- rock-salt SSc (Fm3̄m), +0.8% uniaxial strain along [001]: PBEsol phonon-limited basal-plane resistivity at 300 K 28.27 μΩ-cm, ρ_c (phonon-limited, 300 K) 31.79 μΩ-cm, λ 0.819, electronic mean free path ℓ at 300 K 2.981 nm [measured: unstrained SSc (Fm-3m): resistivity = 20 μΩ cm (300 K); unstrained SSc (rocksalt, Fm-3m): electron–phonon coupling constant = 0.61 (ceramic, by McMillan's formula, specific heat with McMillan formula)]
- Zr2AgH2 (I4/mmm): r2SCAN enthalpy of formation -0.34 eV per atom
- cubic CaCu₃O₁₂Ru₄ (Im3̄), double counting: fixed, kelvin: 600: PBEsol+DMFT at 600 K with a fixed double counting share of the density of states projected onto magnetic ions at the poorer gap edge in dynamical mean-field theory (0 if there is no gap or a wide band sets it) 0.0 %
- hexagonal PtSiV(101̄0) surface (P6₃/mmc), 14.6 Å film: PBEsol WF 5.06 eV
- trigonal Ca₂F₆Sr (P3̄m1): r2SCAN+rVV10 ρ 3.68 g/cc, E_hull (compound itself excluded from the hull) 13 meV atom⁻¹, atomization energy per atom 5.56 eV per atom
- BaCr2F7 (C2): r2SCAN ρ 4.62 g/cc, atomization energy per atom 4.86 eV per atom
- cubic CuScSn (F4̄3m): r2SCAN magnetic moment 0.00 μ_B/atom
- orthorhombic Sc₂Te₃ (Immm): r2SCAN+rVV10 ρ 5.23 g/cc, E_hull (compound itself excluded from the hull) 36 meV atom⁻¹, atomization energy per atom 4.59 eV per atom [measured: Sc2Te3 (hexagonal): density = 5.29 g/cm³ (298 K); Sc2Te3 (phase not stated): cohesive energy = 4.38 eV per atom (heats of formation)]